orthorhombic Cu$_{2}$MgSiSe$_{4}$ [Pmn2$_{1}$, no. 31] was studied in r²SCAN, harmonic, where its phonon cutoff frequency from r2SCAN equals 436 cm⁻¹, its wavenumber of the lowest-lying phonon that doubles the primitive unit cell at the r2SCAN level (negative for an unstable mode) equals 42 cm⁻¹ and its first phonon band gap edge ratio from r2SCAN (upper/lower, 1 when there is no gap) equals 1.18. LaFe4Ga8 [I4/mmm] was studied in DFT (r2SCAN), where its electric field gradient V$_{zz}$ at La equals 10.8 ×10²¹ V/m², its asymmetry parameter η of the La EFG tensor equals 0.00, its magnitude of the La quadrupole coupling constant equals 53.9 MHz, its position of the highest-frequency peak in the lanthanum NQR spectrum equals 11.6 MHz, its electric field gradient V$_{zz}$ at Fe equals -3.27 ×10²¹ V/m² and its asymmetry parameter η of the Fe EFG tensor equals 0.80. monoclinic ScBrI$_{2}$ [P2$_{1}$/m, no. 11] was studied in r²SCAN+D3(BJ), where its average volume per atom equals 38 A^3/atom. Within r²SCAN+U+rVV10, monoclinic FeGa$_{2}$Cl$_{8}$ [C2/c, no. 15] is found to have a formation enthalpy of -1.3 eV atom⁻¹. Within DFT (r2SCAN), rhombohedral Ca$_{2}$Pd$_{3}$Bi [R$\bar{3}$m, no. 166] is found to have an optical absorption per unit volume of a small spherical particle in water between 400 and 700 nm of 28 μm²/μm³ and an optical absorption per unit volume of a small spherical particle in water between 700 and 1350 nm of 6.0 μm²/μm³. Within DFT (r2SCAN), trigonal Ca$_{3}$YAl$_{8}$ [P3m1, no. 156] is found to have an electric field gradient V$_{zz}$ at Y of 0.66 ×10²¹ V/m² and an asymmetry parameter η of the Y EFG tensor of 0.00. Measurements on NiFe2O4 (inverse spinel, Fd-3m) find a highest zone-centre phonon of 704 cm⁻¹ (single crystal, 300 K, polarized Raman spectroscopy). Within r²SCAN+D4, inverse spinel NiFe$_{2}$O$_{4}$ [Imma, no. 74] (remark: without LO-TO splitting) is found to have a highest Γ-point phonon frequency of 667 cm⁻¹. La3Y13O24 [C2] (at 300 K) was studied in DFT (r2SCAN), where its upper cut-off frequency enclosing 50% of the integrated spectral thermal conductivity κ(ω) equals 54 cm⁻¹ and its upper cut-off frequency enclosing 90% of the integrated spectral thermal conductivity κ(ω) equals 108 cm⁻¹. monoclinic Ba$_{2}$CrO$_{4}$ [P2$_{1}$/c, no. 14] was studied in hybrid DFT (HSE06), where its electronic part of the relative permittivity (ε$_{el}$) equals 3.74, its index of refraction equals 1.93, its birefringence δ equals 0.078, its R (below E$_{g}$) equals 0.101 and its high-frequency polarizability α$_{∞}$ equals 13.6 Å³ per formula unit. tetragonal FePdAgAu [P4mm, no. 99] was studied in DFT (r2SCAN), where its reflectivity at 450 nm equals 56 %, its reflectivity at 550 nm equals 61 %, its reflectivity at 633 nm equals 62 % and its reflectivity at 650 nm equals 62 %. The (100) face of tetragonal SrRhSn [P4/nmm, no. 129] (9.0 Å thick) was studied in r²SCAN+SOC, where its average DOS within approximately ±0.2 eV of the Fermi level equals 0.476 states/eV per atom. tetragonal AlTa$_{4}$W$_{5}$ [P4/mmm, no. 123] was studied in DFT-PBEsol, where its average DOS within approximately ±0.2 eV of the Fermi level equals 0.726 states/eV per atom. Within r²SCAN+rVV10 with HSE06 band edges, a N$_{S}$ center in tetragonal ordered Mg$_{0.2}$Cd$_{0.8}$S [I$\bar{4}$, no. 82] (8g site at (0.1, 0.81, 0.76), under growth conditions most favorable to the defect) (remark: further charges may be stable) is found to have a defect formation energy of the +2 charge state for E$_{F}$ at the valence band edge of 2.60 eV, a defect formation energy of the +1 charge state for E$_{F}$ at the valence band edge of 3.00 eV, a defect formation energy of the 0 charge state for E$_{F}$ at the valence band edge of 3.31 eV and a defect formation energy of the -1 charge state for E$_{F}$ at the valence band edge of 4.12 eV. monoclinic LiTl$_{2}$PaS$_{4}$ [P2/m, no. 10] was studied in r²SCAN+rVV10, where its VB1–VB2 splitting equals 0.54 eV. tetragonal LiTlSe$_{2}$ [I$\bar{4}$2d, no. 122] was studied in r²SCAN+rVV10 shifted to the HSE06 gap, where its computed E$_{onset}$ − E$_{g}$ equals 0.03 eV, its direct optical absorption onset E$_{onset}$ at 10 μm⁻¹ equals 2.37 eV, its optical absorption coefficient for vertical transitions at a wavelength of 589 nm equals 6.7 per μm and its ideal PCE at 0.5 μm absorber thickness (direct transitions only) equals 28.2 %. MgZr2Zn3 [P4/mmm] was studied in DFT (r2SCAN), where its net spin moment equals 0.1 μ_B/atom. delta-SrSiO$_{3}$ (300 K) was studied in DFT (r2SCAN), where its third-order anharmonic force in classically sampled thermal configurations as a percent of the harmonic force equals 14, its percentage contribution of four-phonon processes to the scattering of heat-carrying phonons equals 6 and its coherence contribution to lattice thermal conductivity in percent equals 13. rhombohedral TiV$_{3}$C$_{3}$ [R3m, no. 160] (-3% isotropic strain within the (0001) plane) was studied in DFT (r2SCAN), where its average DOS within approximately ±0.2 eV of the Fermi level equals 0.599 states/eV per atom, its elastic strain energy equals 26.26 meV atom⁻¹ and its mean in-plane normal stress in the tension-positive convention equals -14.30 GPa. the IrF$_{3}$ (01$\bar{1}$2)/GaF$_{3}$ (01$\bar{1}$2) interface was studied in r²SCAN+rVV10 with HSE06 band edges, where its band offset VBM(film) − VBM(substrate) equals 4.32 eV and its band offset CBM(film) − CBM(substrate) equals -0.210 eV. In the lab, CdTiO3 (perovskite type, Pnma) shows a density of 6.33 g/cm³ (X-ray cell volume). ferroelectric perovskite CdTiO$_{3}$ [Pna2$_{1}$, no. 33] was studied in DFT (r2SCAN), where its mass per unit volume equals 6.27 g/cm3, its decomposition energy (negative if stable) equals 26 meV atom⁻¹ and its energy of cohesion equals 5.38 eV atom⁻¹. SrLaAgS3 [Cmcm] was studied in r²SCAN+rVV10 shifted to the HSE06 gap, where its RI (long-wavelength limit) equals 2.42, its electronic part of the relative permittivity (ε$_{el}$) equals 5.84, its 589 nm refractive index equals 2.56, its birefringence Δn at long wavelengths equals 0.057, its Δn(589 nm) equals 0.061 and its Abbe value equals 13. Within DFT (r2SCAN), tetragonal HfSnO$_{4}$ [I$\bar{4}$m2, no. 119] is found to have a highest lattice vibrational frequency of 797 cm⁻¹, a zone-center wavenumber ν$_{LO}$ of the highest longitudinal mode of 763 cm⁻¹, a centroid of the phonon DOS of 368 cm⁻¹, a Θ$_{D}$ from the first moment of the phonon DOS of 705 K, a largest gap in the vibrational density of states (VDOS) of 56 cm⁻¹ and an E$_{ZPE}$ of 68.4 meV atom⁻¹. Within r²SCAN+U, MgMnV(PO4)2F2 [P-1] is found to have a formation enthalpy of -2.7 eV atom⁻¹. Within sX-LDA, cubic Cs$_{2}$ScO$_{6}$Cl [Fm$\bar{3}$m, no. 225] is found to have a computed bandgap energy of 2.2 eV.